DFT results

DFT (LDA) gives tetragonal Hf4Fe3Ir [P4/mmm, #123] a density of states within about 0.2 eV of the Fermi level of 0.700 states/eV per atom and a largest spin moment on one atom of 0.402 μB. r²SCAN+rVV10 with HSE06 band edges predicts that interstitial strontium in trigonal Ra2SrSe3 [P-3m1, #164] has a transition level above valence band (+2/+1) of 2.70 eV, a transition level below conduction band (+2/+1) of 0.26 eV, a transition level above valence band (+1/0) of 2.92 eV and a transition level below conduction band (+1/0) of 0.04 eV. DFT-r2SCAN predicts that Tm3Pt [Pnma] has a net moment without 4f moments of 0.40 μB per formula unit, a magnetisation without 4f moments of 0.044 T and a spin polarisation at Fermi level percent without 4f moments of 16. r²SCAN+rVV10 shifted to the HSE06 gap predicts that monoclinic CsRb2YBr6 [P21/c, #14] has a refractive index at 589 nm (at 9° from c) of 1.72, a refractive index at 589 nm (nearly perpendicular to the bc plane) of 1.72 and a refractive index at 589 nm (along b) of 1.73. DFT-PBEsol predicts that orthorhombic Hf2MoN3 [Immm, #71] has a density of states within about 0.2 eV of the Fermi level of 0.366 states/eV per atom, a shear modulus (Hill average) of 115.4 GPa, a Young's modulus (Hill average) of 306.8 GPa, a Poisson's ratio (Hill average) of 0.330, a longitudinal speed of sound in a polycrystal of 6.019 km/s and a transverse speed of sound in a polycrystal of 3.034 km/s. DFT-r2SCAN gives Al2MoO6 [P42/mnm] a bulk modulus of 234 GPa. DFT-r2SCAN predicts that tetragonal Hf2PdSb3 [P-4m2, #115] has a resistivity at 300 K (a) of 30 μΩ cm and a resistivity at 300 K (c) of 230 μΩ cm. DFT (LDA) predicts that orthorhombic Sc2TiSe4 [Cmmm, #65] has a density of states within about 0.2 eV of the Fermi level of 0.709 states/eV per atom. DFT-r2SCAN gives YFe2Si3 [Cmcm] a mean spins with what they induce (Fe) of 1.37 μB. DFT-HSE06 gives GaTaO4 [C2/m] a calculated band gap of 5.42 eV. Experiment gives GaTaO4 (P2/c) a band gap of 4.61 eV (powder, diffuse reflectance). r²SCAN+rVV10 gives monoclinic WO3(N2O4) [P21, #4] a volume of 13.0 Å³/atom. DFT-r2SCAN predicts that cubic Au2HfAl [Fm-3m, #225] (remark: metallic, and in good metals electrons carry most of the heat) has a bulk over shear modulus of 6.89, a longitudinal sound speed of 3.67 km/s, a transverse sound speed of 1.28 km/s, a mean sound speed of 1.46 km/s, a Debye temperature of 166 K and a minimum lattice thermal conductivity of 0.51 W/(m K).